DFT (PBEsol) gives cubic TlO4Cl (F-43m) a volume of 17.9 Å³/atom. As measured, it has a volume of 18.36 Å³/atom (diffraction).
DFT (PBE) gives rhombohedral Li2MgSi2O6 (R-3) a volume of 10.6 Å³/atom.
r2SCAN+rVV10 predicts that tetragonal LaPaN2Se (I4mm) has a volume of 19.3 Å³/atom.
r2SCAN meta-GGA predicts that orthorhombic calcium metaborate (CaB2O4) (Pbcn) has a volume of 11.0 Å³/atom. When it is measured, the volume is 10.98 Å³/atom (diffraction).